DFT results

[r²SCAN+rVV10] RuSe2 (ruthenium diselenide) [P2_1/m, #11]: in-plane electron effective mass = 1.3 m0, n-type DOS effective mass = 1.8 m0, Nc at 300 K = 6.1e+19 cm⁻³, energy difference between the first and second conduction bands = 0.00 eV, hole mass = 0.68 m0, intralayer hole effective mass = 1.4 m0
[r2SCAN meta-GGA] ZrS (zirconium monosulfide) [P4/nmm, #129], -1% biaxial strain in the (001) plane: lattice strain Δd/d0 of the (001) planes = 1.106 %
[r2SCAN meta-GGA] Pd12Au3Ge [P4/mmm, #123]: zz component of the Ge electric-field-gradient tensor in its principal axis system = -2.58 ×10²¹ V/m², η of the EFG at Ge = 0.00, absolute value of eQV_zz/h at the germanium nucleus = 12.2 MHz, highest nuclear quadrupole resonance frequency of germanium = 2.04 MHz
[r2SCAN meta-GGA] SrPd2Bi [Pna2_1, #33]: 4d-projected local density of states at the Fermi level per eV per strontium atom = 0.17, 4d-projected local density of states at the Fermi level per eV per palladium atom = 0.18, 6s-projected local density of states at the Fermi level per eV per bismuth atom = 0.022, 6p-projected local density of states at the Fermi level per eV per bismuth atom = 0.38
[PBEsol+DMFT] RhTeBr [P3m1, #156]: largest long-lived d-shell local moment in the paramagnetic state = 0.000 μB, largest instantaneous d-electron local moment = 1.153 μB
[r²SCAN with HSE06 band edges] Mg6Se5S [C2/m], Br on Se's site, site 4g at 0 0.33 0, in the growth that favours it most (remark: further charges may be stable): formation energy ΔEf with the Fermi level at the center of the bandgap = -0.59 eV
[BLYP] MgIn2S4 (magnesium thioindate) [P-42m, #111] (remark: without LO-TO splitting): maximum zone-center phonon frequency (no LO-TO splitting) = 310 cm⁻¹
[r2SCAN meta-GGA] GdHO [F-43m]: elastic shear modulus = 74.3 GPa, E-modulus = 187 GPa, Poisson ratio (ν) = 0.26, crystal density = 7.49 g/cm^3, bulk modulus B = 128 GPa, universal anisotropy index A^U = 0.00
[HSE06 hybrid DFT] wurtz-stannite AgCd2GaSe4: calculated minimum direct energy gap = 1.53 eV, calculated Eg^SOC = 1.47 eV [experiment: band gap = 1.7 eV (293 K, optical absorption edge)]
[HSE06 hybrid DFT] In4GaAlSb6 [Pmm2, #25], Cd substituting for In (site 2 of 4), 1 in 8: electronic density of states near the Fermi level (within about 0.4 eV) = 0.363 states/eV per atom
[r²SCAN+rVV10] Cs2Pt3USe6 [Fmmm, #69]: B/G = 2.12, longitudinal wave speed cL = 2.48 km/s, transverse elastic wave velocity vt = 1.33 km/s, Debye velocity = 1.49 km/s, Debye temperature (ΘD) = 145 K, lower limit of lattice thermal conductivity = 0.31 W/m-K
[r2SCAN meta-GGA] CmZnAsO [P4/nmm, #129]: E_above_hull = 0.0 meV/atom, cohesive energy per atom = 4.67 eV per atom, crystal density = 9.36 g/cm^3, M_tot = 0.00 μB per formula unit, spin-orbit-corrected formation energy per atom = -1.908 eV per atom
[r²SCAN+rVV10] Rb3K3MgBr8 [R-3m, #166]: in-plane (ab) hole effective mass = 7.1 m0, c-axis hole mass mh,c = 11 m0
[DD-RSH-CAM with spin-orbit coupling] NaSb [P2_1/c, #14], on the r2SCAN+rVV10 structure: calculated minimum direct energy gap = 1.15 eV [experiment: band gap = 0.82 eV]
[CHGNet 0.3.0 (machine-learned potential)] CsCl-type rhodium aluminide, -1% biaxial strain in the (110) plane: lowest zone-centre optic mode frequency (negative when imaginary) = 123.0 cm⁻¹
[r²SCAN+rVV10] KNaSb2Se4 [P-1]: atomic volume = 28.6 A^3/atom